At the DFT (r2SCAN) level, YCuGe (space group P63/mmc) shows a ρ of 6.51 g cm⁻³, a decomposition energy (negative if stable) of -60 meV atom⁻¹, a cohesive energy of the solid of 4.73 eV atom⁻¹ and a N(EF) of 0.31 per eV per atom. According to DFT (r2SCAN), KHgSbSe₃ (space group P2₁3, no. 198) has a formation energy of -0.62 eV atom⁻¹. At the EAM (force field) level, Mo3Al (space group Pm-3m) shows a Hill shear modulus of 36.35 GPa, an isotropic Young's modulus in the Voigt–Reuss–Hill (VRH) scheme of 99.32 GPa, a C11 of 152.9 GPa, a C12 of 109.2 GPa, a C44 of 51.14 GPa and a Poisson's ratio (Hill) of 0.366. At the DFT (LDA) level, orthorhombic calcium dichloride (space group Pnnm, no. 58) shows a compression modulus of 33 GPa. According to DFT (r2SCAN), Hf₂Ni₂Sn (space group P6₃/mmc, no. 194) has a net magnetization of 0.00 μB/atom. According to HSE06+D3, IrPSe (space group P2₁3, no. 198) has a volume per atom of 15.7 Å^3/atom. According to VASP (PBEsol with hybrid band edges), S-doped (10^15 cm⁻³) CuI alloyed with 10% CuBr and grown at 180 °C with an anion share of 1 has a log₁₀ of the free-hole density nh in cm⁻³ of 18.80, an acceptor depth of 0.354 eV, a log10 of the compensating charge concentration in cm⁻³ of 16.06, a log₁₀(solubility/cm⁻³) of 17.51 and a supersaturation of the dopant of -0.118 eV. At the DFT (r2SCAN) level, hcp elemental cadmium (space group P6₃/mmc, no. 194) (+0.8% uniaxial strain along [0001]) shows a minimum optical phonon frequency ω_min at the Γ point (imaginary modes negative) of 34.16 cm^-1, a basal-plane ρe-ph at 300 K of 13.71 uOhm cm, a ρph(300 K) along c of 23.50 uOhm cm, an electron-phonon coupling strength λ of 0.970 and a mean free path of electrons at 300 K of 8.278 nm. When unstrained Cd (P63/mmc) is measured, the resistivity is 7.79 μΩ cm (single crystal, along c, at normal temperature) and the electron–phonon coupling constant is 0.38 (by McMillan's formula, inverted McMillan formula from Tc and the Debye temperature). When unstrained Cd (hexagonal, P63/mmc) is measured, the resistivity is 6.8 μΩ cm (single crystal, in the basal plane, 293 K). At the PBE+D4 level, SrCaGa₈ (space group Cmmm, no. 65) (remark: doubtful: it includes the strain energy of another functional's geometry) shows a formation energy referenced to the I4/mmm phases of SrGa₄ and CaGa₄ of 2.349 meV atom⁻¹. At the GW (G0W0 from PBEsol) level, AlInP2 (space group P-4m2) shows a calculated band-gap energy of 2.05 eV. Experimentally, Al0.5In0.5P (alloy, F-43m) has a smallest direct gap of 2.69 eV (film, 5 K). According to hybrid DFT (HSE06), sodium orthothiostannate (Na₄SnS₄) (space group P4̄2₁c, no. 114) has a calculated direct band gap of 3.21 eV. According to DFT (r2SCAN), Rb₂CdTiSe₄ (space group Fddd, no. 70) has a ρ of 4.01 g cm⁻³, a decomposition energy (negative if stable) of -3 meV atom⁻¹ and a cohesive energy of the solid of 3.47 eV atom⁻¹. According to hybrid DFT (HSE06), β-manganese(IV) oxide (space group P4₂/mnm, no. 136) has a formation energy of -1.63 eV atom⁻¹. When MnO2 (P42/mnm) is measured, the formation enthalpy is -1.796 eV/atom (β, 298.15 K). At the PW91 level, a neutral Zn vacancy (next to 1 S and 3 Se) in Zn2SSe (space group P3m1) (36-atom cell, from the pure elements) (remark: doubtful: it includes the strain energy of another functional's geometry) shows a defect formation energy of 3.09 eV. According to DFT (LDA), a neutral P vacancy defect (next to 3 Al and 1 Ga) in GaAlP₂ (space group R3m, no. 160) (28-atom cell) (remark: doubtful) has a net spin magnetic moment per cell of 0.438 Bohr magnetons and a largest single-site spin moment (m_max) of 0.066 Bohr magnetons. At the PBEsol on HSE06 bands+SOC level, ZnO (space group F-43m) (+2.25% biaxial strain in the (001) plane) shows a 300 K electron mobility averaged over x, y and z of 313.2 cm²/Vs, an electron mobility (strain-plane average, 300 K) of 311.1 cm²/Vs and a μe,⊥(300 K) along the strain-plane normal of 317.5 cm²/Vs. Measurements on unstrained ZnO (zincite, P63mc) find an electron mobility of 200 cm²/(V s) (lattice mobility). According to r²SCAN+U, NaLaCoO₃ (space group P4/mmm, no. 123) has a largest atom-resolved magnetic moment of 1.81 Bohr magnetons, a μ_0M_s of 0.15 T and an abs(P(EF)) of 100 %. According to r²SCAN+rVV10, thallic iodate (Tl(IO₃)₃) (space group R3̄, no. 148) has a frequency of the softest optical mode at the Brillouin-zone center of 55 cm^-1, a highest zone-centre vibrational frequency including the LO shift of 814 cm^-1 and a minimum eigenvalue of the static dielectric tensor of 6.97. According to DFT (r2SCAN), CeRhAs (space group I4₁md, no. 109) has a net magnetization of 0.02 μB/atom. At the DFT (r2SCAN) level, Na₅Mn₂₄O₄₈ (space group P4/m, no. 83) shows a ρ of 4.51 g cm⁻³, a decomposition energy (negative if stable) of 9 meV atom⁻¹, a cohesive energy of the solid of 4.90 eV atom⁻¹ and a N(EF) of 0.16 per eV per atom. At the DFT (r2SCAN) level, zinc-blende BP (space group F-43m) (+2.4% biaxial strain in the (001) plane) shows a directional harmonic mean hole mass ⟨1/mh*⟩⁻¹ of 0.243 m_0. According to DFT-PBEsol, MgZnO₂ (space group P3m1, no. 156) (+1.5% biaxial strain in the (0001) plane, other dimensions held) has a total energy per atom referenced to zero strain of 4.168 meV atom⁻¹ and an average in-plane stress (tensile positive) of 4.489 GPa. At the r²SCAN linear response level, NiZr₄S₈ (space group P3m1, no. 156) (transition: Néel) shows a Curie-Weiss temperature from linear response of -14 K. At the DFT-PBEsol level, NaLi₂P (space group Fm3̄m, no. 225) shows a compression modulus of 41 GPa. According to phonons alone in r²SCAN, at 300 K, ZrNiZn2 (space group F-43m) has a r2SCAN electron mean free path at 300 K of 5.1 nm. According to DFT (r2SCAN), EuNi₅H₃ (space group P6mm, no. 183) has a compression modulus of 127 GPa. At the DFT (r2SCAN) level, WRu₃Ga₂ (space group P4/nmm, no. 129) shows a ρ of 12.43 g cm⁻³, a decomposition energy (negative if stable) of -21 meV atom⁻¹, a cohesive energy of the solid of 5.74 eV atom⁻¹ and a N(EF) of 0.182 per eV per atom. According to MACE-MPA-0 (machine-learned potential), Al₄AsPSe₃ (space group P6̄m2, no. 187) has a minimum optical phonon frequency ω_min at the Γ point (imaginary modes negative) of -59.86 cm^-1. According to DFT (r2SCAN), Si₂B₂O₇ (space group P6mm, no. 183) has a formation energy of -2.77 eV atom⁻¹. According to r²SCAN+U, Na₂NiFe₂O₅ (space group P2₁/m, no. 11) has a ρ of 4.76 g cm⁻³ and a decomposition energy (negative if stable) of 9 meV atom⁻¹. At the DFT-PBE level, K₂NiPdF₆ (space group Fm3̄m, no. 225) shows a net magnetization of 0.00 μB/atom. At the DFT-PBEsol level, zincblende cadmium(II) telluride (-2% uniaxial strain along [111]) shows a lattice parameter a of 6.476 Å, a ρ of 5.871 g cm⁻³, a mean nearest-neighbour distance of 2.796 Å, a distance from tellurium to the closest atom in its first coordination shell of 2.796 Å, a longest Te bond length in the first coordination shell of 2.808 Å and a ⟨ε⊥⟩ of 0.599 %. Experiment gives unstrained CdTe (F-43m) a = 6.481 Å. Experiment gives unstrained CdTe (cubic, F-43m) a density of 5.85 g/cm³.